Q: What does DFT-r2SCAN give for SrCu7O12 [Im-3]?
A: The enthalpy of formation is -0.8 eV per atom.

Q: What does DFT-r2SCAN give for Sc$_{2}$Rh$_{2}$Zn [No. 15]?
A: The enthalpy of formation is -0.8 eV per atom.

Task: estimate the r²SCAN+rVV10 result for BaLa$_{4}$S$_{5}$ [No. 12].
Answer: La–S nearest-neighbor distance 2.92 Å and Ba–S nearest-neighbor distance 3.06 Å

Q: What does r²SCAN+D4 give for RbK₂Cu₃AsP [R3m, #160]?
A: The orientationally averaged effective hole mass (harmonic average) is 0.796 m0, the highest phonon frequency at q = 0 for the cell used in the calculation is 363.2 cm^-1 and the energy relative to the composition-weighted average of RbK$_{2}$Cu$_{3}$As$_{2}$ and RbK$_{2}$Cu$_{3}$P$_{2}$ in their R$\bar{3}$m forms is 0.290 meV per atom.

Q: What does HSE06+SOC give for electrons in CaTi(BO3)2 [R-3] (remark: The electrons are so heavy that they may hop rather than move in bands, which the calculation assumes)?
A: The largest ratio of power factor to scattering time at 300 K is 20 ×10¹⁰ W/(m K² s), the largest ratio of power factor to scattering time at 600 K is 17 ×10¹⁰ W/(m K² s) and the largest ratio of power factor to scattering time at 900 K is 14 ×10¹⁰ W/(m K² s).

Q: What does DFT-HSE06 give for BeZnS$_{2}$ [No. 31]?
A: The calculated bandgap energy is 3.9 eV.

Q: What does DFT-r2SCAN give for Ti$_{2}$V$_{4}$Ge$_{3}$C$_{3}$ [No. 15]?
A: The mean atomic volume is 12 Å3/atom.

Task: estimate the DFT-r2SCAN result for ZrCuSiAs [No. 129].
Answer: magnitude of the Cu quadrupole coupling constant 8.70 MHz, highest ν$_{NQR}$(Cu) 4.35 MHz, electric field gradient V$_{zz}$ at Si -5.38 ×10²¹ V/m², electric field gradient asymmetry η at the silicon nucleus 0.00, electric field gradient V$_{zz}$ at As 10.3 ×10²¹ V/m² and electric field gradient asymmetry η at the arsenic nucleus 0.00

Q: What does DFT-r2SCAN give for RbLa$_{2}$CuS$_{4}$ [No. 63]?
A: The magnetic moment per atom is 0.0 μB per atom.

Task: estimate the DFT-r2SCAN result for beta-MgPd3 [Pm-3m].
Answer: interband ε$_{2}$ at 3 eV 10 and interband ε$_{2}$ at 5 eV 4.5

Q: What does G0W0 from HSE06 give for Bi2MgO6 [P42/mnm] (start: HSE06)?
A: The minimum direct energy gap E$_{g}$ from HSE06-based G₀W₀ is 1.66 eV and the G0W0 offset of the lowest direct gap above the band gap (HSE06 starting point) is 0.00 eV.
Experiment gives Bi2MgO6 (P42/mnm) an optical gap of 1.8 eV (at an unstated temperature, on a degenerate n-type polycrystal).

Q: What does r²SCAN with HSE06 band edges give for Mg$_{2}$ZnSe$_{2}$S [No. 36]?
A: The p-type doping limit above the VBM is 0.15 eV and the n-type doping limit (E$_{CBM}$ − E$_{F}$) is 0.07 eV.

Q: What does PET-MAD-S 1.6 (machine-learned potential) give for Mo$_{2}$O$_{3}$ [No. 167] (uniaxially strained by +1.5% along [11$\bar{2}$0], zero transverse strain)?
A: The softest optical mode frequency at q = 0 (negative if unstable) is 194.5 cm^-1.

Q: What does DFT (HSE06) give for LaCuO3 [R-3c]?
A: The HSE06 band gap before the G0W0 quasiparticle correction is 1.79 eV.

Task: estimate the DFT-r2SCAN result for a pair made of antisite carbon on the silicon sublattice and a silicon vacancy (C$_\text{Si}$–V$_\text{Si}$) in 4H-SiC (remark: C_Si–v_Si can rearrange into a lower defect).
Answer: (0/−1) defect level above the top of the valence band 1.02 eV, (−1/−2) defect level above the top of the valence band 2.00 eV and (−2/−3) defect level above the top of the valence band 2.40 eV

Task: estimate the HISS result for CdCoC$_{4}$N$_{4}$Se$_{4}$ [No. 82].
Answer: orientationally averaged effective hole mass (harmonic average) 2.200 m0 and max. atomic spin moment m$_{s}$ 2.536 μB

Q: What does HSE06+D3 give for AlS [No. 194]?
A: The calculated bandgap energy is 2.0 eV.

Task: estimate the r²SCAN+SOC result for p-type carriers in Ag$_{2}$B$_{2}$Se$_{3}$S [No. 5].
Answer: absolute Seebeck coefficient S(T = 900 K) at doping level N = 1e+18 cm⁻³ 796 uV/K, absolute Seebeck coefficient S(T = 900 K) at doping level N = 1e+19 cm⁻³ 597 uV/K, absolute Seebeck coefficient S(T = 900 K) at doping level N = 1e+20 cm⁻³ 400 uV/K and absolute Seebeck coefficient S(T = 900 K) at doping level N = 1e+21 cm⁻³ 209 uV/K

Task: estimate the HSE06+SOC result for electrons in SrCaZnSbAs [Cmc21].
Answer: absolute Seebeck coefficient S(T = 600 K) at doping level N = 1e+18 cm⁻³ -478 uV/K, absolute Seebeck coefficient S(T = 600 K) at doping level N = 1e+19 cm⁻³ -284 uV/K and absolute Seebeck coefficient S(T = 600 K) at doping level N = 1e+20 cm⁻³ -115 uV/K

Task: estimate the DFT-r2SCAN result for Ag$_{3}$P$_{2}$O$_{7}$ [No. 74].
Answer: average Bader volume of Ag 18.9 Å^3, average Bader volume of P 2.9 Å^3 and average Bader volume of O 15.4 Å^3

Task: estimate the PET-MAD-S 1.6 (machine-learned potential) result for a neutral barium vacancy (V$_\text{Ba}$) (16-fold site) in Ba$_{3}$Au$_{2}$In$_{7}$ [No. 12] (36-atom simulation cell, with respect to the elemental phases).
Answer: E$_{f}$ 2.2 eV

Q: What does DFT-r2SCAN give for Y$_{3}$Al$_{4}$Sn$_{2}$ [No. 12]?
A: The absorption cross section per particle volume (C$_{abs}$/V) for a small sphere immersed in water, 400 to 700 nm is 14 μm²/μm³ and the absorption cross section per particle volume (C$_{abs}$/V) for a small sphere immersed in water, 700 to 1350 nm is 4.1 μm²/μm³.

Task: estimate the r²SCAN+rVV10 with HSE06 band edges result for fluorine replacing selenium (F$_\text{Se}$) in As$_{2}$Se$_{3}$ [No. 2] (crystallographic site 2i, (x, y, z) = (0.32, 0.78, 0.89)).
Answer: ZPL for capture of a valence-band hole (initial charge state 0) 1.01 eV, d$_{FC}$ (hole capture, initial charge state 0) 0.44 eV, mean energy of the phonons coupled to hole capture by a centre of charge 0 12 meV, lower limit of the Huang-Rhys parameter for hole capture at q = 0 36.3, classical barrier ΔE$_{b}$ for non-radiative hole capture in the 0 charge state 0.19 eV and luminescence peak if a centre of charge 0 captures a hole radiatively 0.57 eV

Q: What does DFT-r2SCAN give for ScPtGaSi [No. 12]?
A: The Sc 3d contribution to N(E$_{F}$) in states per eV per Sc atom is 0.54, the Pt 5d contribution to N(E$_{F}$) in states per eV per Pt atom is 0.15, the Ga 4s contribution to N(E$_{F}$) in states per eV per Ga atom is 0.032, the Ga 4p contribution to N(E$_{F}$) in states per eV per Ga atom is 0.16 and the Si 3p contribution to N(E$_{F}$) in states per eV per Si atom is 0.13.